First-principles data

C16H10ZnN4O2 in P-1, -1.2% uniaxial strain along [100]
functional: HSE06+D3
calculated lowest direct bandgap: 3.495 eV
total energy per atom referenced to zero strain: 0.133 meV atom⁻¹
tension-positive uniaxial stress: -0.033 GPa

rhombohedral SnHfO3 in R3m
functional: DFT-HSE06
calculated lowest direct bandgap: 3.739 eV

rhombohedral Sn2HfSiO6 in R3, sheet, 4L
functional: HSEsol
calculated lowest direct bandgap: 3.754 eV

monoclinic ZrTiO4 in C2
functional: evGW0@PBEsol
calculated lowest direct bandgap: 5.383 eV
lab value: ZrTiO4 (alloy, Pbcn): band gap = 3.65 eV (diffuse reflectance at room temperature)